{"formula": "Ag2CdGeTe2Se2", "sg": "C2, no. 5", "xc": "r2SCAN with independent particles and HSE06's gap", "polarization anisotropy of the absorption onset [eV]": 0.24, "ion-clamped dielectric constant within the independent-particle approximation (IPA)": 9.31, "maximum theoretical power conversion efficiency (PCE) of a solar absorber layer 500 nm thick [%]": 24.6, "absorption coefficient at 589 nm [per μm]": 17.54}
{"formula": "cubic InSb(100)/cubic LaP(100) stack", "xc": "r2SCAN+rVV10", "interfacial work of separation [J/m²]": 0.92, "minimum atom–atom distance between film and substrate [Å]": 2.46, "interface dipole [eV]": 1.18}
{"formula": "Rb3Tl3PbCl8", "sg": "R-3m, no. 166", "xc": "r2SCAN+rVV10", "mean Rb Bader volume [Å3]": 28.2, "mean Tl Bader volume [Å3]": 33.0, "mean Pb Bader volume [Å3]": 24.2, "mean Cl Bader volume [Å3]": 35.3}
{"formula": "TaZr3Ti2N6", "sg": "P-3m1, no. 164", "xc": "r2SCAN+SOC", "mean density of states in a window of roughly ±0.4 eV centred on EF [states/eV per atom]": 0.383}
{"formula": "NiCoSnO5", "sg": "Cc, no. 9", "xc": "r2SCAN+U+rVV10", "largest local moment [μ_B]": 1.06, "saturation magnetization [T]": 0.15, "energy gain of the FM state over the most stable alternative spin configuration [meV per magnetic atom]": 4}
{"formula": "CsAuCl4", "sg": "C2/c, no. 15", "xc": "r2SCAN+rVV10", "average self-force constant of Cs [N/m]": 27, "average self-force constant of Au [N/m]": 309, "average self-force constant of Cl [N/m]": 91}
{"formula": "Au3AgIn3Sb2", "sg": "I-4m2", "xc": "PET-OMAD-S (machine-learned potential)", "V/N [Å^3/atom]": 23.4}
{"formula": "YGa6", "sg": "P4/nbm, no. 125", "xc": "r²SCAN", "percent a-axis strain at 1% volumetric strain": 0.40, "% change in c per 1% change in cell volume": 0.20}
{"formula": "ZnVO(PO4)", "sg": "C2/c", "xc": "r2SCAN+U", "V/N [Å^3/atom]": 11.5}
{"formula": "ilmenite NiTiO3", "sg": "R-3", "xc": "HSE06", "Ni spin moment [μ_B]": 1.71, "measured": "ordered moment = 2.25 μB (for Ni)"}
{"formula": "MgSnIn4Se8", "sg": "R3m, no. 160", "case": "Mg_In^{×} center (4-fold site), 28 atoms/cell", "xc": "r²SCAN", "mean density of states in a window of roughly ±0.4 eV centred on EF [states/eV per atom]": 0.177}
{"formula": "amorphous HfO2", "case": "electrons trapped by the film itself", "xc": "HSE06", "remark": "this method missed its lab check; a learned potential made the glass; often inside a band", "standard deviation of the vertical -1 → -2 trap level above the valence band edge, taken over sites [eV]": 0.11}
{"formula": "NiAlGe", "sg": "F-43m, no. 216", "case": "at a pressure of 16 GPa", "xc": "PBEsol", "mean density of states in a window of roughly ±0.2 eV centred on EF [states/eV per atom]": 0.311, "average electron speed at the Fermi level [10⁵ m/s]": 9.454}
{"formula": "cubic perovskite NdAlO3", "sg": "Pm-3m, no. 221", "xc": "r²SCAN", "elastic stiffness C11 [GPa]": 388, "elastic stiffness C12 [GPa]": 135, "elastic stiffness C44 [GPa]": 177}
{"formula": "PdPt12Zn3", "sg": "P4/mmm", "xc": "r²SCAN", "bare Drude plasma energy [eV]": 4.90, "smallest eigenvalue of the unscreened plasma frequency tensor [eV]": 4.68, "−ε1/ε2 at 633 nm": 0.74, "solar absorptance αs (opaque) [%]": 27, "daylight transmission at 10 nm thickness [%]": 21, "bandwidth of hyperbolic dispersion [eV]": 0.00}
{"formula": "alpha-quartz GeO2", "case": "Hf_Ge–P_Ge pair", "xc": "PBE0", "E_bind (isolated defects minus complex) for Hf_Ge^{×} + P_Ge^{•} -> (Hf_Ge-P_Ge)^{•} [eV]": 0.36}